Computed values

With HSE06, we obtain for antiperovskite SnCa3O a calculated band gap of 0.37 eV.
With r2SCAN, we obtain for Ir2NiScB (P4/mmm) a mean Bader atomic volume of scandium of 9.7 Å³, a mean Bader atomic volume of nickel of 11.9 Å³, a mean Bader atomic volume of iridium of 19.2 Å³ and a mean Bader atomic volume of boron of 6.0 Å³.
Calculations on Rh2FeV (P4/mmm) with r²SCAN + spin-orbit coupling yield an orbital magnetic moment of vanadium with spins along c of -0.009 Bohr magnetons and a V orbital magnetic moment (spin quantization axis along a) of -0.018 Bohr magnetons.
Calculations on NbTiC (R-3m) with r2SCAN yield a Re εr at 633 nm wavelength of 2.0 and an ε2 at 633 nm of 18.
Calculations on Ca2AgTeO6 (P1) with r2SCAN yield a valence-band separation Ev1 − Ev2 within the VBM spin channel of 0.25 eV.
Calculations on Sc5CS4 (I4/m) with r2SCAN yield a density ρ of 3.60 g/cm³, an energy above the lowest-energy combination of other phases of 23 meV atom⁻¹, a cohesive energy per atom of 5.86 eV/atom and a density of states at the Fermi level of 0.44 per eV per atom.
With r²SCAN+U, we obtain for CuNa2P2O7 (C2/c) a volume of 12.7 Å3/atom. When CuNa2P2O7 (C2/c) is measured, the volume is 12.77 Å³/atom (diffraction).
Calculations on LT-zirconium molybdate with B1WC yield a calculated minimum direct band gap of 4.698 eV.
Calculations on PdCs4As2S8 (P-1) with r²SCAN+rVV10 yield a hole mass mh at 11° off the b-axis of 2.8 m0, an effective mass of holes at 8° to the c-axis of 7.5 m0 and a hole effective mass at 13° from the normal to the bc plane of 10 m0.
With r²SCAN+rVV10, we obtain for HfTaTe4 (C2/m) a C46 of -11.2 GPa.
With r2SCAN, we obtain for cobalt monosilicide (CoSi) (P2_1/c) a Co–Si nearest-neighbor distance of 2.28 Å.
Calculations on hole transport in C2H3CuN4S (P2_1/c) with HSE06 + spin-orbit coupling (remark: The holes are so heavy that they may hop rather than move in bands, which the calculation assumes) yield a Seebeck coefficient at 900 K and a carrier concentration of 1e+18 cm⁻³ of 826 μV/K, a Seebeck coefficient at 900 K and a carrier concentration of 1e+19 cm⁻³ of 628 μV/K, a Seebeck coefficient at 900 K and a carrier concentration of 1e+20 cm⁻³ of 429 μV/K and a Seebeck coefficient at 900 K and a carrier concentration of 1e+21 cm⁻³ of 229 μV/K.
With isotropic Eliashberg theory in r²SCAN, we obtain for NbScC2 (R-3m) a r2SCAN superconducting transition temperature from isotropic Eliashberg theory of 0.0 K.
With r²SCAN+rVV10, we obtain for Am3SbTe2 (Immm) a volume of 32.6 Å3/atom.
Calculations on Zn2Hg2SeTe3 (P-4m2) with MACE-MPA-0 (machine-learned potential) yield a frequency of the lowest Γ-point optical mode (negative values denote imaginary frequencies) of 21.95 1/cm.
Calculations on Dy5Mo2O12 (C2) with r²SCAN+U yield a number of electrons in occupied 5d states per Dy atom of 1.2, a Dy 5d-band center vs. VBM (occupied states) of -3.80 eV, a number of electrons in occupied 4d states per Mo atom of 3.7, a Mo 4d-band center vs. VBM (occupied states) of -4.62 eV, a number of electrons in occupied 2p states per O atom of 4.9 and an O 2p-band center vs. VBM (occupied states) of -3.53 eV.
Calculations on neodymium oxide (Nd2O3) (Ia-3) with r2SCAN yield a Fröhlich coupling constant α for electrons of 1.95, a conduction-band polaron binding energy of 131 meV, a polaron-renormalized electron effective mass of 0.80 m0 and an averaged LO-phonon energy ELO of 66 meV.
Calculations on CaUAs2 (R-3m) with r²SCAN+rVV10 yield a convex hull distance ΔE_hull of 0.0 meV atom⁻¹, a cohesive energy per atom of 4.87 eV/atom, a density ρ of 6.87 g/cm³ and a formation enthalpy with spin-orbit coupling of -1.288 eV/atom.
With r²SCAN+rVV10, we obtain for InCdBr2F (P2_1/m) a calculated band gap of 2.65 eV.
With r²SCAN+rVV10, we obtain for the (001) surface of GaBr2 (Pnna) (ending in 2 Br over GaBr2) a Br surface-atom displacement along the outward normal, referenced to the slab center of -0.02 Å.
Calculations on RhBO3 (R-3c) with r²SCAN shifted to the HSE06 gap yield a direct optical absorption onset E_onset at 1 μm⁻¹ of 3.24 eV, a calculated absorption edge offset above Eg of 0.11 eV, a direct optical absorption onset E_onset at 10 μm⁻¹ of 3.35 eV, a direct absorption coefficient at 589 nm of 0.00 per μm and an ideal solar cell efficiency for a 0.5 μm thick absorber with direct absorption only of 2.5 %.
Calculations on AlTaZrC (P-3m1) with r2SCAN yield a mean imaginary part of the interband dielectric function from 800 to 2500 nm of 30.
Calculations on Y8PSe4S3 (R-3m) with r2SCAN yield a 400–700 nm absorption cross section per volume of a sphere in water in the small-particle limit of 41 μm²/μm³ and a 700–1350 nm absorption cross section per volume of a sphere in water in the small-particle limit of 5.8 μm²/μm³.
With r2SCAN, we obtain for Al4Ga3Ba (P4/mmm) a Re εr at 633 nm wavelength of -2.6 and an ε2 at 633 nm of 26.